Sn3H12GaN (space group #160); r2SCAN+D3(BJ); volume: 14.6 Å³ per atom
BaIr4B4 (space group #86); r2SCAN meta-GGA; volume: 13.4 Å³ per atom
Ca2Rh3Cu (space group R-3m); r2SCAN meta-GGA; volume: 17.3 Å³ per atom
Dy5Mn2O12 (space group #12); r2SCAN+U; volume: 12.6 Å³ per atom
In3GaPSb3 (space group #160); DFT (PBEsol); volume: 30.7 Å³ per atom
NaInHfF6 (space group #149); WC; volume: 18.5 Å³ per atom
Tl3ZrF7 (space group #160); r2SCAN meta-GGA; volume: 18.9 Å³ per atom
ReNCl (space group #129); r2SCAN meta-GGA (remark: doubtful); volume: 15.9 Å³ per atom
MgVTeO6 (space group P-31c); r2SCAN meta-GGA; volume: 11.0 Å³ per atom
InZr4Te8 (space group R-3m); r2SCAN+rVV10; volume: 32.6 Å³ per atom
Pt2InZn (space group Pmmm); r2SCAN meta-GGA; volume: 15.9 Å³ per atom
Sr11Zn4In9 (space group Cmmm); r2SCAN meta-GGA; volume: 30.8 Å³ per atom
Mg4Hg2STe5 (space group #156); HSE03+SOC; volume: 25.7 Å³ per atom
CrAl8 (space group #139); DFT (PBEsol); volume: 15.5 Å³ per atom
Rb2NaCaF6 (space group #225); r2SCAN meta-GGA; volume: 17.3 Å³ per atom
K2Li2ThO4 (space group #12); r2SCAN0; volume: 15.8 Å³ per atom
Hf2Ti2C3 (space group #166); r2SCAN meta-GGA; volume: 13.0 Å³ per atom
Hf2ZrSe4Te2 (space group P-3m1); r2SCAN+D3(BJ); volume: 27.1 Å³ per atom
Zr2AgIn (space group P4/mmm); r2SCAN meta-GGA; volume: 20.8 Å³ per atom
orthorhombic copper(II) telluride; rVV10; volume: 23.6 Å³ per atom; vs measured: volume 22.45 Å³/atom (diffraction)
SrRuTeO6 (space group #163); MACE-MPA-0+D3(BJ) (machine-learned potential); volume: 14.5 Å³ per atom
CdZnSeTe (space group #160); Stillinger-Weber (force field); volume: 28.1 Å³ per atom
ZnxSn1−xS (x = 0.933) (space group #216), random solid solution; r2SCAN meta-GGA (remark: The cell didn't keep the structure that is given, since its atoms moved up to 1.4 Å from their sites and the atoms of one kind of site moved 0.31 Å together, so its values are those of a distorted form); volume: 20.1 Å³ per atom
RhAgNiAl5 (space group #156), at 2 GPa; PET-OMat-S (machine-learned potential); volume: 15.2 Å³ per atom
Nb3WTi2C6 (space group C2/m); r2SCAN meta-GGA; volume: 10.7 Å³ per atom
Cd4Te3Se (space group #25); r2SCAN+rVV10; volume: 33.0 Å³ per atom
KSc3Te4 (space group #166); r2SCAN meta-GGA; volume: 29.2 Å³ per atom
AgBiOS (space group #129); r2SCAN meta-GGA; volume: 17.9 Å³ per atom
TiNiCuSi2 (space group #119); MACE-MPA-0 (machine-learned potential); volume: 13.3 Å³ per atom
HfMoN (space group #129); DFT-LDA; volume: 12.6 Å³ per atom
Pd8As2S (space group C2/m); r2SCAN meta-GGA; volume: 15.3 Å³ per atom
Sc2ZrO (space group P63/mmc); r2SCAN meta-GGA; volume: 17.4 Å³ per atom